fluorite-type platinum dialuminide, -2.4% strain applied along the [111] axis by SevenNet-l3i5 (machine-learned potential) → V/N 17 Å^3/atom [experiment: unstrained PtAl2 (Fm-3m): volume = 17.20 Å³/atom (diffraction)]
orthorhombic Mg5Pd2Pt (Pbam) by r²SCAN → lightness (L*) 86, a* (CIELAB colour) 0.00, b* 8, C* (CIELAB color) 8
α-aluminum oxide by r²SCAN → density ρ 3.99 g/cm³, E_compound − E_competing phases -313 meV/atom, atomization energy per atom 6.45 eV atom⁻¹ [experiment: density = 3.98 g/cm³ (corundum), cohesive energy = 731 kcal/mol (corundum)]
AuCu4In (F-43m), neutral Au-on-In antisite, 24-atom cell, from the pure elements by LAK (remark: doubtful: it includes the strain energy of another functional's geometry) → energy of formation 0.1 eV
MnP-type iron arsenide by r²SCAN → lightness (L*) 78, a* (CIELAB colour) -1, b* 2, C* (CIELAB color) 2
monoclinic SrPdZrTe3 (P21/m) by r2SCAN+rVV10 → Pd–Te nearest-neighbor distance 2.66 Å, Zr–Te nearest-neighbor distance 2.78 Å, Sr–Te nearest-neighbor distance 3.27 Å
C13H12MnN8 (P-1) by r²SCAN → mean atomic spin moment of manganese including its induced spin density 4.95 μ_B
monoclinic Cu(OH)F (copper hydroxyfluoride) (P21/c), at T = 300 K by r2SCAN+rVV10 → frequency at 50% cumulative lattice thermal conductivity 58 cm-1, frequency at 90% cumulative lattice thermal conductivity 133 cm-1
tetragonal Y2Pd3ZnSn4 (P-4m2) by r²SCAN → orbital-resolved DOS at E_F for Y 4d (eV⁻¹ per Y atom) 0.60, orbital-resolved DOS at E_F for Pd 4d (eV⁻¹ per Pd atom) 0.19, orbital-resolved DOS at E_F for Zn 3d (eV⁻¹ per Zn atom) 0.011, orbital-resolved DOS at E_F for Sn 5s (eV⁻¹ per Sn atom) 0.062, orbital-resolved DOS at E_F for Sn 5p (eV⁻¹ per Sn atom) 0.36
LuAlO3 (Pnma) by an independent-particle absorption spectrum (r2SCAN, shifted to HSE06's gap) → calculated absorption onset relative to the band gap 0.05 eV, birefringence at 589 nm 0.032, 589 nm refractive index 1.94 [experiment: refractive index = 1.94 (298 K, Ce-activated)]
orthorhombic La2Mg3Ag (Pmm2) by r²SCAN → single-crystal elastic constant C11 48.5 GPa, single-crystal elastic constant C12 22.5 GPa, single-crystal elastic constant C13 22.2 GPa, single-crystal elastic constant C22 82.3 GPa, single-crystal elastic constant C23 27.9 GPa, single-crystal elastic constant C33 82.6 GPa
SrMgCl4 (P2/c) by r²SCAN → bulk modulus B 34 GPa
tetragonal Mn2Pd6B (P4/mmm) by r²SCAN → reflectance (λ = 450 nm) 58 %, reflectance (λ = 550 nm) 65 %, reflectance (λ = 633 nm) 65 %, reflectance (λ = 650 nm) 65 %
orthorhombic NiMgGa (Amm2) by GGA-PBEsol → lowest ω_opt(Γ) (< 0 if imaginary) 71.86 cm-1
monoclinic CsAuSe3 (C2/c) by r2SCAN+rVV10 shifted to the HSE06 gap → calculated onset energy in excess of the band gap E_g 0.35 eV, absorption threshold for vertical transitions at α = 10 μm⁻¹ 2.35 eV, absorption coefficient at 589 nm from direct transitions 1.2 per μm, η_max of an ideal 0.5 μm thick solar cell (direct transitions only) 16.9 %
V3SnC2 (P63/mmc) by HSE06 → bulk modulus B 203 GPa
melt-quenched amorphous Si21.7B13.9O64.3 by r²SCAN (remark: a learned potential made the glass) → zero-frequency dielectric constant 3.75
tetragonal BaCoRuAs2 (I-4m2) by r²SCAN → shear modulus μ 47.7 GPa, Young modulus 121 GPa, Poisson's ratio σ 0.27, density ρ 7.24 g/cm³, B 84.5 GPa, A^U 0.49
beta-bismuth(III) oxide, electrons by HSE06 + SOC → highest power factor normalised by the relaxation time at 300 K 2.4 ×10¹⁰ W/(m K² s), highest power factor normalised by the relaxation time at 600 K 6.7 ×10¹⁰ W/(m K² s), highest power factor normalised by the relaxation time at 900 K 12 ×10¹⁰ W/(m K² s)
Ca2AgGa (Amm2) by r²SCAN → mean Ca Bader volume 16.3 Å3, mean Ag Bader volume 36.7 Å3, mean Ga Bader volume 36.3 Å3
cubic La3MgO (Pm-3m) by r2SCAN+rVV10 → volume-normalised absorption cross-section of a small spherical particle in water over 400–700 nm 26 μm²/μm³, volume-normalised absorption cross-section of a small spherical particle in water over 700–1350 nm 5.8 μm²/μm³
monoclinic SrAl2GeO6 (C2/c), electrons by HSE06 + SOC → Seebeck coefficient (1e+18 cm⁻³ doping, 600 K) -477 μV/K, Seebeck coefficient (1e+19 cm⁻³ doping, 600 K) -282 μV/K, Seebeck coefficient (1e+20 cm⁻³ doping, 600 K) -112 μV/K
Ni2CuIn (Pmmn) by r²SCAN → V/N 13 Å^3/atom
trigonal Sc4Hf2Tc3Al3(10-10) surface (P-3m1) by r²SCAN → electron work function 3.5 eV
orthorhombic Sc3CoPd (Fmmm) by r²SCAN → cobalt electric field gradient (V_zz) 7.86 ×10²¹ V/m², Co quadrupolar asymmetry parameter η_Q 0.68, magnitude of C_Q(Co) 79.8 MHz, maximum cobalt nuclear quadrupole resonance (NQR) frequency 16.3 MHz, palladium electric field gradient (V_zz) 9.42 ×10²¹ V/m², Pd quadrupolar asymmetry parameter η_Q 0.40
tetragonal Ta4NbGe3 (I4/mcm) by r²SCAN → electronic DOS at the Fermi energy 0.42 per eV per atom
monoclinic RbZn2N2O2F7 (C2/m) by HSE06+D3 → magnetization M 0.0 Bohr magnetons per atom
orthorhombic Pt6CuAl5 (Immm) by r²SCAN → orbital-resolved DOS at E_F for Pt 5d (eV⁻¹ per Pt atom) 0.22, orbital-resolved DOS at E_F for Cu 3d (eV⁻¹ per Cu atom) 0.089, orbital-resolved DOS at E_F for Al 3p (eV⁻¹ per Al atom) 0.23
monoclinic Cu2NiO3 (P2/c) by r2SCAN+U → maximum local magnetic moment 1.65 μ_B, magnetization 0.00 T
Immm Rb2PtS2 (011) covered by Pm-3m Sc3InN (110) by r2SCAN+rVV10 → smallest cross-interface atomic separation 2.48 Å, interfacial dipole 1.30 eV
NaBi(IO3)4 (Cc) by r2SCAN+rVV10 → I–O nearest-neighbor distance 1.80 Å, Na–O nearest-neighbor distance 2.31 Å, Bi–O nearest-neighbor distance 2.32 Å
orthorhombic YSc5Rh6 (Cmmm) by r²SCAN → reflectance (λ = 450 nm) 29 %, reflectance (λ = 550 nm) 45 %, reflectance (λ = 633 nm) 57 %, reflectance (λ = 650 nm) 58 %